Formula, Space group, Theory, Remark, Result, lab value
FeC6N2H4Br2, "Pmc21, orthorhombic", r2SCAN+rVV10, -, Néel point 19 K; molecular-field ordering temperature 53 K; Weiss temperature θW -29 K; spin-wave bandwidth 8.4 meV; spin-wave velocity along the fastest direction 3.5 km s⁻¹, -
SrGdAgSe2S, "Cmcm, orthorhombic", r2SCAN+rVV10, -, Néel point 1.4 K; molecular-field ordering temperature 2.6 K; Weiss temperature θW -2.5 K, -
Nb2Co2Zn, "P4/mbm, tetragonal", r2SCAN, "The state that began with all its spins parallel has moments of quite other sizes, and lies 31 meV per spin above this order in r2SCAN, which is far less than in the model. So its spins don't follow the model, and none of these values can be relied on", Néel point 221 K; molecular-field ordering temperature 312 K, -
LiCoCl3, "P21/m, monoclinic", r2SCAN+U+rVV10, -, Néel point 13 K; molecular-field ordering temperature 45 K; Weiss temperature θW -45 K; spin-wave bandwidth 7.8 meV; spin-wave velocity along the fastest direction 4.1 km s⁻¹, -
CuHAsO4·H2O, "P-1, triclinic", r2SCAN+U+rVV10, -, Néel point 5.9 K; molecular-field ordering temperature 56 K; Weiss temperature θW -41 K, -
Co2As2O7 (cobalt pyroarsenate), "Cm, monoclinic", r2SCAN+U, -, Néel point 23 K; molecular-field ordering temperature 35 K; Weiss temperature θW -35 K; spin-wave bandwidth 6.1 meV; spin-wave velocity along the fastest direction 2.6 km s⁻¹; lowest magnon propagation speed 1.7 km s⁻¹, -
Li4MnNbW2O12, P1, r2SCAN+U, -, Néel point 19 K; molecular-field ordering temperature 29 K; Weiss temperature θW 12 K; spin-wave bandwidth 5.7 meV; spin-wave velocity along the fastest direction 1.7 km s⁻¹; lowest magnon propagation speed 0.45 km s⁻¹, -
LiBiMnBr6, "P-31c, trigonal", r2SCAN+U+rVV10, -, Néel point 2.3 K; molecular-field ordering temperature 3.3 K; Weiss temperature θW -4.0 K; spin-wave bandwidth 0.38 meV; spin-wave velocity along the fastest direction 0.35 km s⁻¹; lowest magnon propagation speed 0.14 km s⁻¹, -
VIrGa, "Cmcm, orthorhombic", r2SCAN, "The state that began with all its spins parallel has lost its moments, and lies 33 meV per spin above this order in r2SCAN, which is far less than parallel spins do in the model. So its spins don't follow the model, and none of these values can be relied on", Néel point 334 K; molecular-field ordering temperature 550 K; Weiss temperature θW -354 K; spin-wave bandwidth 257 meV; spin-wave velocity along the fastest direction 100 km s⁻¹; lowest magnon propagation speed 39 km s⁻¹, -
C2H7CuNO6P2, P21/c, r2SCAN+rVV10, -, Néel point 0.54 K; molecular-field ordering temperature 4.1 K; Weiss temperature θW -4.1 K; spin-wave bandwidth 1.5 meV; spin-wave velocity along the fastest direction 0.93 km s⁻¹, -
KFeS2, C2/c, r2SCAN, -, Néel point 313 K; molecular-field ordering temperature 2000 K; Weiss temperature θW -2310 K; spin-wave bandwidth 237 meV; spin-wave velocity along the fastest direction 98 km s⁻¹; lowest magnon propagation speed 9.8 km s⁻¹, "Néel temperature = 250 K (single crystal, neutron diffraction)"
BaAgFeF7, "Cc, monoclinic", r2SCAN+U, -, Néel point 61 K; molecular-field ordering temperature 171 K; Weiss temperature θW -173 K; spin-wave bandwidth 24 meV; spin-wave velocity along the fastest direction 7.3 km s⁻¹; lowest magnon propagation speed 4.5 km s⁻¹, -
AgMnPaS4, Imma, r2SCAN, -, Néel point 47 K; molecular-field ordering temperature 64 K; Weiss temperature θW -86 K; spin-wave bandwidth 7.8 meV; spin-wave velocity along the fastest direction 4.5 km s⁻¹; lowest magnon propagation speed 3.3 km s⁻¹, -
BaNi2(AsO4)2, R-3, r2SCAN+U, -, Néel point 13 K; molecular-field ordering temperature 28 K; Weiss temperature θW -6.6 K; spin-wave bandwidth 9.2 meV; spin-wave velocity along the fastest direction 3.5 km s⁻¹, "Néel temperature = 19 K (give or take 2, from the magnetic susceptibility)"
CrGeS3, P21/m, r2SCAN, -, Néel point 447 K; molecular-field ordering temperature 674 K; Weiss temperature θW 28 K; spin-wave bandwidth 165 meV; spin-wave velocity along the fastest direction 56 km s⁻¹; lowest magnon propagation speed 10 km s⁻¹, -
RbCoF3, Pm-3m, r2SCAN+U, -, Néel point 118 K; molecular-field ordering temperature 167 K; Weiss temperature θW -179 K; spin-wave bandwidth 29 meV; spin-wave velocity along the fastest direction 10 km s⁻¹, "Néel temperature = 101 K, Curie-Weiss temperature = -180 K"